First-principles data

formula & space group & system & method & remark & result & measured \\
\hline
In2Ca3P4 & Pnnm, no. 58 & - & r²SCAN & - & highest phonon frequency 348 cm-1; highest longitudinal phonon frequency at gamma 348 cm-1; mean phonon frequency 189 cm-1; Debye temperature of the mean phonon frequency 362 K; widest phonon gap 0 cm-1; zero point energy 35.1 meV/atom & - \\
Li2B2Se3S & C2 & - & GGA-PBEsol & - & volume 17 Å³ per atom & - \\
Mg3Pt2Ga4 & C2/m & - & r²SCAN & metallic, and in good metals electrons carry most of the heat & bulk over shear modulus 2.43; longitudinal sound speed 4.35 km/s; transverse sound speed 2.24 km/s; mean sound speed 2.51 km/s; Debye temperature 292 K; minimum lattice thermal conductivity 0.75 W/(m K) & - \\
Sn4Zn2Sr3 & C2/m, no. 12 & - & r²SCAN & - & energy of formation -0.6 eV per atom & - \\
NaAgYInI6 & R3 & +2% biaxial strain in the (0001) plane, other dimensions held & r²SCAN & - & lowest optical phonon at the zone centre (negative if imaginary) 25.82 cm⁻¹ & - \\
Al6Cu3Ru & P3m1, no. 156 & - & PET-OMat-S (machine-learned potential) & without LO-TO splitting & top optical phonon 375 cm⁻¹ & - \\
C16H12N2O5 & P-1, no. 2 & - & r2SCAN+rVV10 & - & energy above hull 318 meV/atom; cohesive energy 5.20 eV/atom; density 1.57 g/cm³ & - \\
CaNi2P2O8 & C2/c, no. 15 & - & r2SCAN+U & - & elastic constant (C44) 25.5 GPa; elastic constant (C55) 38.9 GPa; elastic constant (C66) 51.6 GPa; elastic constant (C15) 0.9 GPa; elastic constant (C25) 11.9 GPa; elastic constant (C35) 18.5 GPa & - \\
In2Mg15Ca2 & R-3m, no. 166 & - & r²SCAN & - & absorption of a small sphere in water (400 to 700 nm) 8.4 μm²/μm³; absorption of a small sphere in water (700 to 1350 nm) 2.3 μm²/μm³ & - \\
NiLaAs2 & P4/nmm, no. 129 & under biaxial strain of +2% in the (001) plane & rev-vdW-DF2 & - & theoretical band gap 0.0 eV & - \\
Ag2Cu5Pd5 & P-1, no. 2 & - & r²SCAN & - & states at the Fermi level per eV per atom of its element (Pd 4d) 0.34; states at the Fermi level per eV per atom of its element (Cu 3d) 0.10; states at the Fermi level per eV per atom of its element (Ag 4d) 0.047 & - \\
aluminium orthophosphate (AlPO4) & P21, no. 4 & - & r²SCAN & signs depend on the cell's orientation & Pockels coefficient (r61) -0.27 pm/V; Pockels coefficient (r52) 0.18 pm/V; Pockels coefficient (r63) 0.10 pm/V & - \\
Sn2TeSe6 & C2/m & interstitial Te, in the growth that favours it most & r2SCAN+rVV10 with HSE06 band edges & further charges may be stable & formation energy with Fermi level at valence band top (charge +4) -0.23 eV & - \\
La2Bi4O9 & C2 & electrons & HSE06 with spin–orbit coupling & - & highest power factor over relaxation time (300 K) 11 ×10¹⁰ W/(m K² s); highest power factor over relaxation time (600 K) 23 ×10¹⁰ W/(m K² s); highest power factor over relaxation time (900 K) 33 ×10¹⁰ W/(m K² s) & - \\
AlGaMg2Li4 & Cmm2, no. 35 & - & r²SCAN & - & volume 17 Å³ per atom & - \\
IrTaSi & Pnma, no. 62 & - & r²SCAN & - & shear modulus 139 GPa; Young's modulus 358 GPa; Poisson ratio 0.29; density 15.1 g/cm³; hydrostatic bulk modulus 278 GPa; universal anisotropy index 0.16 & - \\
Ga4Pt2ScY & Amm2, no. 38 & - & r²SCAN & - & states at the Fermi level per eV per atom of its element (Y 4d) 0.54; states at the Fermi level per eV per atom of its element (Sc 3d) 0.71; states at the Fermi level per eV per atom of its element (Pt 5d) 0.17; states at the Fermi level per eV per atom of its element (Ga 4s) 0.022; states at the Fermi level per eV per atom of its element (Ga 4p) 0.24 & - \\
Bi2Ac4N2S & C2/m, no. 12 & - & r2SCAN+rVV10 & - & sunlight absorbed by an opaque piece 70 %; daylight through a 10 nm film 50 %; width of hyperbolic range 0.06 eV; mean interband ε2 from 800 to 2500 nm 2.5 & - \\
In4C6Te5 & P3m1 & - & r2SCAN+rVV10 & - & net moment 0.0 μB per atom & - \\
RuAsP & Pmn21, no. 31 & - & r²SCAN & - & bulk over shear modulus 1.35; longitudinal sound speed 7.00 km/s; transverse sound speed 4.28 km/s; mean sound speed 4.72 km/s; Debye temperature 561 K; minimum lattice thermal conductivity 1.4 W/(m K) & - \\
lithium indate (LiInO2) & R-3m, no. 166 & - & LDA & - & mean electron mass 0.32 electron masses & - \\
C8H16Cl2N2OPtS & P-1, no. 2 & - & r2SCAN+rVV10 & - & electron density of states mass 11 m_e; effective density of conduction states at 300 K 9.7e+20 per cm³; distance to the next conduction band 0.00 eV; hole mass 11 m_e; hole density of states mass 8.9 m_e; effective density of valence states at 300 K 6.7e+20 per cm³ & - \\
Al3Mn4Hf2C3 & Cmcm, no. 63 & j: 0.95, double counting: fixed, bands: r2scan, kelvin: 600 & r2SCAN+DMFT at 600 K with J = 0.95 eV and a fixed double counting & - & magnetic ions' share of the states at the poorer edge of the gap by DMFT, taken as 0 if there is no gap or a wide band sets it 0.00 % & - \\
PtFe3 & P4/mmm, no. 123 & - & r²SCAN & - & largest atomic moment 3.34 μB; magnetisation 2.04 T; size of the spin polarisation at Fermi level 47 %; lead of parallel spins over the best other order 26 meV per magnetic atom & PtFe3 (Cu3Au type, Pm-3m): saturation moment per atom 2.24 μB (0 K, ordered state); PtFe3 (Pm-3m): ordered moment 2.7 μB (for Fe) \\
Sn2TeI2 & R-3m, no. 166 & - & r2SCAN+rVV10 & - & distance to the next valence band 1.43 eV & - \\
AlAg2Sc3 & P-3m1, no. 164 & - & GGA-PBEsol & - & resistivity times mean free path, ρλ (in the basal plane) 13.42 10⁻¹⁶ Ω m²; resistivity times mean free path, ρλ (along c) 25.62 10⁻¹⁶ Ω m²; Poisson's ratio (Hill average) 0.331; longitudinal speed of sound in a polycrystal 4.972 km/s; transverse speed of sound in a polycrystal 2.501 km/s; elastic Debye temperature 311.3 K & - \\
Ta3Ti4Al3Ca10Si10O50 & P-1, no. 2 & - & r²SCAN & - & hole mass (at 8° from b) 3.1 m_e; hole mass (at 13° from the normal to the bc plane) 15 m_e & - \\
IrMnBaO6 & P312, no. 149 & (0001) surface, terminated by half a layer of Ba over 3 O, from the bulk band edges & r2SCAN+U & - & surface electron affinity 2.5 eV & - \\
TiSrTeO6 & P312, no. 149 & - & r²SCAN & - & electronic permittivity by r2SCAN 3.74 & - \\
V2NbS2Se4 & P3m1, no. 156 & magnetic moments reversed on every other (11-20) plane & rev-vdW-DF2 & doubtful: the cells may differ in a second way, such as a distortion that only some of them made, so their differences needn't come from the stated change & density 5.423 g/cm³ & - \\
Ga4La3Ge2 & C2/m, no. 12 & - & r²SCAN & - & bulk modulus 71 GPa & - \\
double perovskite strontium aluminum niobate & - & +2.25% (111) biaxial strain, out-of-plane dimension fixed & GGA-PBEsol & - & theoretical smallest direct gap 2.898 eV & - \\